DFT results

HSE12s gives monoclinic CuNbO3 (P21/c) a calculated Eg of 2.0 eV. Experimentally, CuNbO3 (C2/m) has a band gap of 1.89 eV (powder, diffuse reflectance).

r2SCAN+rVV10 gives Cs8CrO5(N3)3F (P1) a density of 4.06 g cm⁻³, a formation energy with respect to competing phases of 34 meV/atom and an E_coh per atom of 3.99 eV atom⁻¹.

r2SCAN+rVV10 predicts that amorphous GeAsSe (atomic ratio Ge:As:Se = 32.5:10:57.5) (remark: a learned potential made the glass; this method failed its lab check; its conductivities tend to be low) has a thermal conductivity (Allen-Feldman, 600 K) of 0.167 W/m·K.

PBEsol predicts that monoclinic CsAgLi2Sn2S4 (Cm) has an incompressibility of 10 GPa.